Calculated properties

compound  symmetry  system  measured  method  remark  result
tetragonal Sc₂PtCu  No. 123  -  -  DFT (r2SCAN)  -  energy above the convex hull 18 meV atom⁻¹; atomisation energy per atom 5.23 eV atom⁻¹; N(EF) 0.65 per eV per atom; band-structure Sommerfeld coefficient γ_band 6.12 mJ/(mol K²); mass density 8.35 g/cc; formation energy E_f calculated with spin–orbit coupling (SOC) -0.814 eV atom⁻¹
Mn2RuSi  Pmm2  -  -  DFT (r2SCAN)  -  energy above the convex hull 77 meV atom⁻¹; atomisation energy per atom 4.71 eV atom⁻¹; N(EF) 0.53 per eV per atom; band-structure Sommerfeld coefficient γ_band 5.00 mJ/(mol K²); mass density 7.76 g/cc
rhombohedral Sc₂Au₄ZnAl  No. 166  -  -  DFT (r2SCAN)  -  energy above the convex hull 30 meV atom⁻¹; atomisation energy per atom 4.04 eV atom⁻¹; N(EF) 0.45 per eV per atom; band-structure Sommerfeld coefficient γ_band 8.40 mJ/(mol K²); mass density 11.52 g/cc; formation energy E_f calculated with spin–orbit coupling (SOC) -0.708 eV atom⁻¹
orthorhombic TiNi₂Cu₂  No. 71  -  -  DFT (r2SCAN)  -  energy above the convex hull 82 meV atom⁻¹; atomisation energy per atom 4.55 eV atom⁻¹; N(EF) 0.58 per eV per atom; band-structure Sommerfeld coefficient γ_band 6.80 mJ/(mol K²); mass density 8.14 g/cc
Mg4Pt3Zn  I4/mmm  -  -  DFT (r2SCAN)  -  energy above the convex hull 44 meV atom⁻¹; atomisation energy per atom 3.89 eV atom⁻¹; N(EF) 0.29 per eV per atom; band-structure Sommerfeld coefficient γ_band 5.52 mJ/(mol K²); mass density 9.82 g/cc; formation energy E_f calculated with spin–orbit coupling (SOC) -0.693 eV atom⁻¹
Ba2Ni4InSn  P-3m1  -  -  DFT (r2SCAN)  -  energy above the convex hull 134 meV atom⁻¹; atomisation energy per atom 3.78 eV atom⁻¹; N(EF) 0.69 per eV per atom; band-structure Sommerfeld coefficient γ_band 13.12 mJ/(mol K²); mass density 6.61 g/cc; formation energy E_f calculated with spin–orbit coupling (SOC) -0.243 eV atom⁻¹
rhombohedral Sc₄RhCo₂Hg  No. 166  under biaxial strain of +1.2% in the (0001) plane  -  PBEsol+DMFT  -  electronic specific heat coefficient 16.736 mJ/(mol K²)
Ni5Al3  Cmmm  -  -  PBEsol+DMFT  -  electronic specific heat coefficient 8.992 mJ/(mol K²)
rhombohedral NiAlAsSe  No. 160  -  -  PBEsol+DMFT  -  electronic specific heat coefficient 8.976 mJ/(mol K²)
tetragonal ZrNi₂Si₂  No. 139  under biaxial strain of +1% in the (001) plane  -  PBEsol+DMFT  -  electronic specific heat coefficient 6.255 mJ/(mol K²)
ZrTiAg  -  (101) film, about 10 Å thick  -  PBEsol+DMFT  -  electronic specific heat coefficient 11.472 mJ/(mol K²)
cubic La₃Rh₃Te₄  No. 220  -  -  DFT (r2SCAN)  -  energy above the convex hull 54 meV atom⁻¹; atomisation energy per atom 5.00 eV atom⁻¹; N(EF) 1.41 per eV per atom; band-structure Sommerfeld coefficient γ_band 33.1 mJ/(mol K²); mass density 8.29 g/cc; formation energy E_f calculated with spin–orbit coupling (SOC) -1.275 eV atom⁻¹
cubic Co₇Al  No. 225  under biaxial strain of -0.8% in the (001) plane  -  PBEsol+DMFT  -  electronic specific heat coefficient 80.40 mJ/(mol K²)
trigonal PbSn₂Se₃  No. 164  -  -  PET-OMAD-S (machine-learned potential)  -  lowest zone-center optical phonon frequency (negative if imaginary) 34.57 1/cm; direction-averaged CLTE at room temperature 30.01 ppm/K; in-plane (⊥ c) coefficient of linear thermal expansion at room temperature 33.34 ppm/K; linear thermal expansion coefficient parallel to the c axis at room temperature 23.35 ppm/K; average Grüneisen parameter at room temperature 2.864; Cp(300 K) 158.82 J/(mol K)
tetragonal CoNiCu  No. 107  -  -  PBEsol+DMFT  -  electronic specific heat coefficient 56.58 mJ/(mol K²)
tetragonal Ta₃Nb₄Mo  No. 123  -  -  DFT (r2SCAN)  -  energy above the convex hull 33 meV atom⁻¹; atomisation energy per atom 6.93 eV atom⁻¹; N(EF) 1.19 per eV per atom; band-structure Sommerfeld coefficient γ_band 22.32 mJ/(mol K²); mass density 11.85 g/cc; formation energy E_f calculated with spin–orbit coupling (SOC) -0.032 eV atom⁻¹
NaMo2(PO4)3  C2  -  -  r²SCAN+U  -  heat capacity at constant volume (50 K) 50 J/(mol K); heat capacity at constant volume (100 K) 128 J/(mol K); heat capacity at constant volume (200 K) 234 J/(mol K); heat capacity at constant volume (298 K) 297 J/(mol K); heat capacity at constant volume (600 K) 389 J/(mol K); heat capacity at constant volume (1000 K) 425 J/(mol K)
tetragonal LaMnRhGe₂  No. 119  -  -  DFT (r2SCAN)  -  energy above the convex hull 0.0 meV atom⁻¹; atomisation energy per atom 4.88 eV atom⁻¹; N(EF) 0.43 per eV per atom; band-structure Sommerfeld coefficient γ_band 5.10 mJ/(mol K²); mass density 7.75 g/cc
tetragonal Sr₂HfRuO₆  No. 87  -  -  DFT (r2SCAN)  -  energy above the convex hull 8 meV atom⁻¹; atomisation energy per atom 6.17 eV atom⁻¹; N(EF) 0.28 per eV per atom; band-structure Sommerfeld coefficient γ_band 6.7 mJ/(mol K²); mass density 7.10 g/cc; formation energy E_f calculated with spin–orbit coupling (SOC) -2.844 eV atom⁻¹
cubic Cu₄AuIn  No. 216  -  -  DFT (r2SCAN)  -  energy above the convex hull 65 meV atom⁻¹; atomisation energy per atom 3.59 eV atom⁻¹; N(EF) 0.33 per eV per atom; band-structure Sommerfeld coefficient γ_band 4.62 mJ/(mol K²); mass density 11.18 g/cc; formation energy E_f calculated with spin–orbit coupling (SOC) -0.031 eV atom⁻¹
trigonal NbSnS₂Se₂  No. 164  under biaxial strain of -2.4% in the (0001) plane  -  PBEsol+DMFT  -  electronic specific heat coefficient 5.892 mJ/(mol K²)
La2Ni2SnSiAs2  P4mm  -0.5% biaxial strain in the (001) plane  -  PBEsol+DMFT  -  electronic specific heat coefficient 12.336 mJ/(mol K²)
melt-quenched amorphous Si₂₉.₉La₈.₄O₄₀.₁N₂₁.₆  -  -  -  r²SCAN+rVV10  a learned potential made the glass  vibrational entropy at room temperature 1.83 k_B per atom; zero-point vibrational energy 96.1 meV atom⁻¹
Ni3RhSe6  R3  -  -  DFT (r2SCAN)  -  energy above the convex hull 62 meV atom⁻¹; atomisation energy per atom 3.81 eV atom⁻¹; N(EF) 0.33 per eV per atom; band-structure Sommerfeld coefficient γ_band 7.7 mJ/(mol K²); mass density 6.99 g/cc
tetragonal iron monophosphide (FeP)  No. 139  -  -  PBEsol+DMFT  -  electronic specific heat coefficient 22.32 mJ/(mol K²)
chalcopyrite zinc silicon nitride (ZnSiN2)  -  -  -  r²SCAN, harmonic, at constant volume  -  lattice specific heat at 298 K in the harmonic approximation (r2SCAN) 62.4 J/(mol K)
hexagonal cadmium selenide (CdSe)  No. 186  -  CdSe (hexagonal, P63mc): standard entropy 83.3 J/(mol K) (298 K)  r²SCAN+rVV10  -  phonon contribution to the entropy (T = 50 K) 18.0 J/(mol K); phonon contribution to the entropy (T = 100 K) 38.8 J/(mol K); phonon contribution to the entropy (T = 200 K) 68.2 J/(mol K); phonon contribution to the entropy (T = 298 K) 87.0 J/(mol K); phonon contribution to the entropy (T = 600 K) 121.2 J/(mol K); phonon contribution to the entropy (T = 1000 K) 146.6 J/(mol K)
C10H20CaN2O8S2  P-1  -  -  r²SCAN+rVV10  -  heat capacity at constant volume (50 K) 95 J/(mol K); heat capacity at constant volume (100 K) 194 J/(mol K); heat capacity at constant volume (200 K) 314 J/(mol K); heat capacity at constant volume (298 K) 413 J/(mol K); heat capacity at constant volume (600 K) 658 J/(mol K); heat capacity at constant volume (1000 K) 830 J/(mol K)
tetragonal LaTi₂Si₂C  No. 123  -  -  DFT (r2SCAN)  -  lowest zone-center optical phonon frequency (negative if imaginary) 145.2 1/cm; direction-averaged CLTE at room temperature 7.336 ppm/K; average Grüneisen parameter at room temperature 1.409; Cp(300 K) 129.42 J/(mol K); entropy at 298.15 K 136.32 J/(mol K)
tetragonal LaNiAuAl₂  No. 129  -  -  DFT (r2SCAN)  -  energy above the convex hull 76 meV atom⁻¹; atomisation energy per atom 4.52 eV atom⁻¹; N(EF) 0.69 per eV per atom; band-structure Sommerfeld coefficient γ_band 8.10 mJ/(mol K²); mass density 7.72 g/cc; formation energy E_f calculated with spin–orbit coupling (SOC) -0.707 eV atom⁻¹
orthorhombic Ba₂MoO₅  No. 33  -  Ba2MoO5 (Pnma): standard entropy 223 J/(mol K) (powder, 298.15 K, thermal-relaxation calorimetry)  DFT (r2SCAN)  -  phonon contribution to the entropy (T = 50 K) 23.2 J/(mol K); phonon contribution to the entropy (T = 100 K) 68.0 J/(mol K); phonon contribution to the entropy (T = 200 K) 144.8 J/(mol K); phonon contribution to the entropy (T = 298 K) 204.0 J/(mol K); phonon contribution to the entropy (T = 600 K) 327.2 J/(mol K); phonon contribution to the entropy (T = 1000 K) 424.8 J/(mol K)
Pt5Cu2Si  Pbam  -  -  DFT (r2SCAN)  -  energy above the convex hull 34 meV atom⁻¹; atomisation energy per atom 5.47 eV atom⁻¹; N(EF) 0.56 per eV per atom; band-structure Sommerfeld coefficient γ_band 10.48 mJ/(mol K²); mass density 16.8 g/cc; formation energy E_f calculated with spin–orbit coupling (SOC) -0.340 eV atom⁻¹